PtCoCa8 in No. 225
functional: PBEsol
mean density of states in a window of roughly ±0.4 eV centred on EF: 0.776 states/eV per atom
Hill-averaged shear modulus GH: 16.04 GPa
VRH-averaged elastic modulus E: 40.66 GPa
maximum zone-centre phonon frequency ω_max of the modelled cell: 239.2 cm-1
Poisson's ratio (Voigt–Reuss–Hill average): 0.267
vL (polycrystal): 4.210 km/s

Sn2InCo3 in No. 191
functional: r2SCAN
d ln μ/d ln V of the magnetic moment μ: 2.45
K: 109 GPa

TiSrO3 in No. 74, n-type conduction
functional: HSE06+SOC
Seebeck coefficient at room temperature and a carrier concentration of 1e+18 cm⁻³: -597 μV K⁻¹
Seebeck coefficient at room temperature and a carrier concentration of 1e+19 cm⁻³: -400 μV K⁻¹
Seebeck coefficient at room temperature and a carrier concentration of 1e+20 cm⁻³: -213 μV K⁻¹
Seebeck coefficient at room temperature and a carrier concentration of 1e+21 cm⁻³: -77 μV K⁻¹

Co2GeSi in No. 4, (10-1) surface, ISPIN = 1
functional: r2SCAN
work function: 4.98 eV

BiSr2Te in No. 63
functional: r2SCAN+rVV10
Sr 4d projected DOS at the Fermi level (states/eV per Sr atom): 0.25
Bi 6s projected DOS at the Fermi level (states/eV per Bi atom): 0.051
Bi 6p projected DOS at the Fermi level (states/eV per Bi atom): 1.13
Te 5s projected DOS at the Fermi level (states/eV per Te atom): 0.005
Te 5p projected DOS at the Fermi level (states/eV per Te atom): 0.058

Sc4Ca in No. 139
functional: r2SCAN
smallest scandium–scandium separation d_min: 3.18 Å
smallest calcium–calcium separation d_min: 3.46 Å

Kr in Pm-3n, at 3 GPa
functional: optPBE-vdW
minimum optical phonon frequency ω_min at the Γ point (imaginary modes negative): 35.07 cm-1

chalcopyrite InAgTe2
functional: rev-vdW-DF2
E_f: -0.21 eV/atom
observed: formation enthalpy = -115 kJ/mol (at 298 K, by electromotive force measurements)

MgHBr in No. 61
functional: r2SCAN+SOC
hole-band spin splitting: 0.00 meV
valence-band spin-splitting constant: 0.00 eV Å
spin-splitting energy ΔE (CB): 0.00 meV
SOC-induced spin-splitting parameter α (conduction band): 0.00 eV Å

Co3RuMoTi in No. 160
functional: PBEsol
atomic volume: 12.4 Å3/atom

SnIn2ZnP4 in No. 121, magnesium incorporated on the indium sublattice, at the allowed chemical potentials that minimize its formation energy
functional: r2SCAN with HSE06 band edges
midgap formation energy: 0.46 eV

Mn3CaTl4F12 in No. 229
functional: r2SCAN+U
electric field gradient Vzz at Tl: 1.57 ×10²¹ V/m²
Tl quadrupolar asymmetry parameter ηQ: 0.00
electric field gradient Vzz at Ca: 0.00 ×10²¹ V/m²
electric field gradient Vzz at Mn: -2.01 ×10²¹ V/m²
Mn quadrupolar asymmetry parameter ηQ: 0.00
Mn quadrupolar coupling magnitude: 16.0 MHz

Sc2Ni2Cu in Immm
functional: r2SCAN
DOS at EF: 0.60 per eV per atom

Pt3Co4 in No. 139
functional: PBEsol
electronic mean free path λ at room temperature weighted by contribution to the current: 29 nm
net majority-spin polarisation of the electric current: 86 %

gurimite (V2Ba3O8)
functional: r2SCAN+rVV10
density ρ: 5.25 g/cc
E_hull (compound itself excluded from the hull): -151 meV/atom
cohesive energy Ec: 6.22 eV/atom
observed: density = 5.14 g/cm³

Ti3ON in C2/m, (10-1) surface
functional: r2SCAN
work function: 3.22 eV

AlPtTh in No. 189
functional: r2SCAN
Al quadrupolar coupling magnitude: 3.69 MHz
highest zero-field quadrupole resonance frequency of the Al nuclei: 1.08 MHz

PbSn2Ta3Se6 in No. 189
functional: HSE06
mean density of states in a window of roughly ±0.4 eV centred on EF: 0.356 states/eV per atom
maximum zone-centre phonon frequency ω_max of the modelled cell: 286.2 cm-1
mixing enthalpy with respect to P-6m2 TaSnSe2 and P-6m2 TaPbSe2: 2.488 meV/atom

HgCs2Se2 in No. 55
functional: RPBE
cell length a: 8.982 Å
cell length b: 10.864 Å
lattice parameter c: 5.084 Å
observed: a = 8.185, b = 10.33, c = 4.711 Å (single crystal, 100 K, single-crystal X-ray diffraction, on the paper's own axes)

In3ZnSr2 in No. 8
functional: r2SCAN
DOS at EF: 0.32 per eV per atom

AuPt2Sc3 in No. 123, (110) surface, top layer AuPt2Sc3, then AuPt2Sc3
functional: r2SCAN
tensile surface stress τ averaged over in-plane directions: 2.1 N/m

Cd5BeSe6 in No. 156
functional: PBEsol
effective mass of electrons: 0.08 m_e

V2NbTiN4 in No. 123, +2% (110) biaxial strain
functional: PET-MAD-S 1.6 (machine-learned potential)
atomic volume: 9.8 Å3/atom

SrIrBN in P4/nmm
functional: r2SCAN
electric field gradient Vzz at N: -1.52 ×10²¹ V/m²
N quadrupolar asymmetry parameter ηQ: 0.00
N quadrupolar coupling magnitude: 0.752 MHz
highest zero-field quadrupole resonance frequency of the N nuclei: 0.564 MHz